First-principles data

Ga4As2BiP [I-4], +0.8% biaxial strain in the (110) plane by HSE12s → calculated min. direct gap 0.638 eV, E_strain 1.438 meV per atom, mean biaxial stress (tension positive) 1.181 GPa
O8PtSe2 [C2/m, monoclinic], on the lattice of PtS2O8 by rev-vdW-DF2 → calculated min. direct gap 1.854 eV
dolomite C2CaMgO6 [R-3, rhombohedral], +1.6% uniaxial strain along [11-20] by HSE06 → calculated min. direct gap 7.674 eV
KTl2TaO4 [Cm], -1.5% biaxial strain in the (001) plane, other dimensions held by optB86b-vdW → calculated min. direct gap 3.152 eV
AgAuZnSiS4 [I-4], +1% biaxial strain in the (001) plane by GLLB-SC → calculated min. direct gap 1.888 eV
PTeF3 [Pmn21], at 8 GPa by DD-RSH-CAM → calculated min. direct gap 4.147 eV
yttrium indium fluoride (YInF6) [R-3, rhombohedral] by PBEsol → calculated min. direct gap 6.008 eV
ordered HfSn0.5Si0.5O4 [P2/m, monoclinic] by MS1 → calculated min. direct gap 2.820 eV
cubic SrHfO3 [Pm-3m], started as Pm-3m by GW (G0W0@PBE) → calculated min. direct gap 5.867 eV [experimental value: SrHfO3 (Pnma): band gap 6.1 eV (film, spectroscopic ellipsometry)]
C4H6S4 [P21/c, monoclinic] by r2SCAN+D3(BJ) → calculated min. direct gap 1.152 eV
Lu2CN2O2 [P63/mmc] by revTPSS → calculated min. direct gap 4.000 eV
RbSrTlCl6 [P312] by PBEsol → calculated min. direct gap 2.662 eV